First-principles data

formula  space group  case  theory  remark  result  measured
Nb<sub>2</sub>MnTe<sub>4</sub>  C2/m  spin spiral with a rotation angle of 120°  DFT (r2SCAN)  -  density of electronic states g(E) within roughly 0.4 eV on either side of the Fermi level 0.391 states/eV per atom; maximum local spin moment 4.263 Bohr magnetons; energy relative to the ferromagnetically initialized state 1.259 meV per Mn atom  -
Na<sub>3</sub>Ca<sub>3</sub>InP<sub>4</sub>  P6<sub>3</sub>mc  -  DFT (r2SCAN)  -  centre wavenumber of the strongest Raman band 149 1/cm; strongest Raman peak area as % of total spectral area 46; Raman scattering efficiency S of the strongest mode 1200 ×10⁻⁹ per cm per sr; Raman scattering efficiency dS/dΩ summed over all modes 2600 ×10⁻⁹ per cm per sr; orientationally averaged clamped-ion permittivity 6.59  -
GaAl2P3  P3m1  at 2 GPa  DD-PBE0  -  calculated minimum vertical band gap 2.940 eV  -
TlScSe<sub>2</sub>  R-3m  temperature: 900, carriers: electrons, doping: 19  DFT (r2SCAN)  -  electron drift mobility along the second-best axis at T = 900 K from AMSET 2 cm² V⁻¹ s⁻¹; Fröhlich scattering fraction for electrons in the impurity-free crystal at 900 K 94 %; intrinsic electron–polar-phonon scattering rate at 900 K 597.0 per ps; electron mobility at n = 10¹⁹ cm⁻³ and 900 K (AMSET) 2 cm² V⁻¹ s⁻¹; AMSET n-type conductivity at 900 K for n = 10¹⁹ cm⁻³ 3 S/cm; (S²σ)_max along the best-performing axis (n-type, T = 900 K, AMSET) 17.0 μW/(cm K²)  -
Ag2Ti4O9  C2/m  Ti vacancy, site 4i at 0.3 0 0.61  r2SCAN with HSE06 band edges  -  ZPL of the conduction-band-to-defect transition (initial charge state -3) 1.75 eV; reorganization energy for electron capture by the q = -3 defect 0.64 eV; avg. phonon energy (e⁻ capture at q = -3) 67 meV; lower bound on the Huang–Rhys factor S for electron capture in charge state -3 9.5; classical energy barrier to non-radiative electron capture by the defect in charge state -3 0.49 eV; free-to-bound emission peak (radiative electron capture, initial q = -3) 1.11 eV  -
AlMoF<sub>6</sub>  P2<sub>1</sub>/c  -  r2SCAN+U+rVV10  the magnetic order is undecided  maximum magnetic moment on an individual atom 1.77 Bohr magnetons; net magnetization 0.36 T; energy gain of the FM state over the most stable alternative spin configuration 0.0 meV per magnetic atom  -
Yb<sub>4</sub>SiSe<sub>3</sub>  Fmmm  -  DFT (r2SCAN)  -  mean atomic volume 25 A^3/atom  -
Sc<sub>2</sub>MgNb  Cmmm  -  DFT (r2SCAN)  metallic, and in good metals electrons carry most of the heat  K/G 2.39; v<sub>l</sub> 5.07 km s⁻¹; speed of sound (transverse waves) 2.63 km s⁻¹; mean sound velocity v<sub>m</sub> 2.95 km s⁻¹; Debye characteristic temperature 313 K; theoretical minimum κ<sub>L</sub> 0.73 W/m-K  -
SrAg<sub>2</sub>(CO<sub>3</sub>)<sub>2</sub>  P-3  -  r2SCAN+rVV10  -  mean Bader atomic volume of silver 20.3 Å³; mean Bader atomic volume of strontium 16.5 Å³; mean Bader atomic volume of carbon 2.8 Å³; mean Bader atomic volume of oxygen 14.7 Å³  -
Ga  Pnnm  (100) surface  DFT (r2SCAN)  -  γ<sub>surf</sub> 0.5 J/m²  Ga (Cmce): mean surface energy 0.77 J/m² (293 K)
ordered CuIn<sub>0.5</sub>Al<sub>0.5</sub>S<sub>2</sub>  I-4  electrons as charge carriers  HSE06+SOC  -  Seebeck coefficient (1e+18 cm⁻³ doping, 600 K) -392 μV/K; Seebeck coefficient (1e+19 cm⁻³ doping, 600 K) -204 μV/K; Seebeck coefficient (1e+20 cm⁻³ doping, 600 K) -68 μV/K  -
CsHF  C2/m  external pressure of 4.5 GPa  SOGGA  without LO-TO splitting  maximum zone-center phonon frequency (no LO-TO splitting) 3844 1/cm  -
SrSi<sub>7</sub>N<sub>10</sub>  Pc  T/K = 300  DFT (r2SCAN)  -  wavenumber below which modes carry 50% of the heat in a polycrystal with 100 nm grains 277 1/cm; wavenumber below which modes carry 90% of the heat in a polycrystal with 100 nm grains 556 1/cm  -
Ca<sub>2</sub>RhGa<sub>3</sub>  R-3m  -  DFT (r2SCAN)  -  ρλ product along the least favorable axis 15.5 ×10⁻¹⁶ Ω m²  -
CaCuZnSi<sub>2</sub>  I-4m2  -  DFT (r2SCAN)  -  V<sub>zz</sub> at the Ca nucleus 0.68 ×10²¹ V/m²; η of the EFG at Ca 0.00; magnitude of e²qQ/h at the Ca site 0.668 MHz; highest nuclear quadrupole resonance frequency of calcium 0.143 MHz; V<sub>zz</sub> at the Cu nucleus -1.83 ×10²¹ V/m²; η of the EFG at Cu 0.00  -
Si<sub>3</sub>ON<sub>3</sub>Cl  P2<sub>1</sub>/c  NSP calculation  r2SCAN+rVV10  -  mass density 2.48 g cm⁻³; cohesive energy (E<sub>coh</sub>) 5.75 eV/atom  -
La<sub>6</sub>AsS<sub>5</sub>  C2/m  -  r2SCAN+rVV10  -  formation energy -2.4 eV/atom  -
BaCoPuO<sub>6</sub>  P-31c  -  r2SCAN+U  -  shortest Co–O bond length 1.92 angstrom; shortest Pu–O bond length 2.00 angstrom; shortest Ba–O bond length 2.67 angstrom  -
TaFe<sub>5</sub>  F-43m  -  DFT (r2SCAN)  -  calculated band-gap energy (incl. SOC) 0.00 eV  -
PdPtF6  R-3  -  DFT (r2SCAN)  -  electron mass m* in the basal (ab) plane 3.0 mₑ; effective mass of electrons along the crystallographic c axis 3.3 mₑ  -
Ru(Se2O5)(SeO4)  Cc  -  DFT (r2SCAN)  -  mean Bader atomic volume of ruthenium 10.8 Å³; mean Bader atomic volume of selenium 13.8 Å³; mean Bader atomic volume of oxygen 15.4 Å³  -
AgGaSiSe<sub>4</sub>  I-4  vanadium on the Ga site  r2SCAN+rVV10 with HSE06 band edges  -  number of unpaired electrons in the +1 charge state 1; number of unpaired electrons in the 0 charge state 2; number of unpaired electrons in the -1 charge state 3  -
Sr2LaGaO5  Fmmm  -  DFT (r2SCAN)  -  G 60.0 GPa; elastic modulus (E) 152 GPa; Poisson's ratio 0.26; mass density 5.84 g cm⁻³; incompressibility K 106 GPa; universal anisotropy index (5G_V/G<sub>R</sub> + K<sub>V</sub>/K<sub>R</sub> − 6) 0.12  -
CaF2  Fm-3m  Sc on Ca's site  r2SCAN with HSE06 band edges  -  no-phonon line energy for hole trapping by the defect in charge state 0 7.59 eV; relaxation energy E<sub>rel</sub> (hole capture, initial charge 0) 1.59 eV; average vibrational quantum for hole capture by a center of charge 0 49 meV; lower limit of the Huang-Rhys parameter for hole capture at q = 0 32.1; classical hole capture barrier (q = 0) 5.67 eV; PL band maximum ħω_max for radiative capture of a VBM hole in charge state 0 6.00 eV  -
AgZn<sub>3</sub>GaS<sub>5</sub>  P1  Ni on the Zn site (Ni<sub>Zn</sub>), Wyckoff site 1a, x = 0.01, y = 0.79, z = 0.41  r2SCAN with HSE06 band edges  further charges may be stable  no-phonon line energy for hole trapping by the defect in charge state -1 1.92 eV; relaxation energy E<sub>rel</sub> (hole capture, initial charge -1) 0.22 eV; average vibrational quantum for hole capture by a center of charge -1 28 meV; lower limit of the Huang-Rhys parameter for hole capture at q = -1 7.9; classical hole capture barrier (q = -1) 3.26 eV; PL band maximum ħω_max for radiative capture of a VBM hole in charge state -1 1.70 eV  -
MnFe3PdB4  P42mc  -  DFT (r2SCAN)  -  magnetic moment per atom 0.0 μ_B/atom  -
Ba<sub>3</sub>AgBi<sub>2</sub>O<sub>9</sub>  P-3m1  -  DFT (r2SCAN)  -  formation energy -1.8 eV/atom  -
CuPd<sub>2</sub>F<sub>6</sub>  P4<sub>2</sub>/mnm  -  DFT (r2SCAN)  -  calculated electronic band gap 0.6 eV  -
orthorhombic-I ZrO<sub>2</sub>  -  H at an interstitial site (H<sub>i</sub>), in the growth regime where the defect forms most readily  r2SCAN with HSE06 band edges  -  formation energy at the VBM for charge state +1 -2.02 eV; formation energy at the VBM for charge state -1 6.22 eV  -
ZnO  R3m  -  r2SCAN shifted to the HSE06 gap  -  RI (long-wavelength limit) 1.95; clamped-ion dielectric permittivity ε(∞) 3.80; n at 589 nm 2.06; birefringence Δn at long wavelengths 0.007; Δn(589 nm) 0.002; direct-transition absorption onset at α = 1 × 10⁴ cm⁻¹ 2.50 eV  ZnO (wurtzite, P63mc): refractive index 2.029 (300 K, one of two principal indices), electronic permittivity 3.75; ZnO (zincite, P63mc): size of the birefringence 0.016 (at 589 nm, natural crystal, 99.63% ZnO)
SrCd<sub>2</sub>Br<sub>6</sub>·8H<sub>2</sub>O  P2<sub>1</sub>2<sub>1</sub>2  -  r2SCAN+rVV10  -  mean atomic volume 13 A^3/atom  volume 13.69 Å³/atom (293 K, diffraction)
NpRh<sub>3</sub>  Pm-3m  -  DFT (r2SCAN)  -  plasma frequency ω<sub>p</sub> 4.91 eV; √⟨v_F²⟩ 3.73 ×10⁵ m/s  -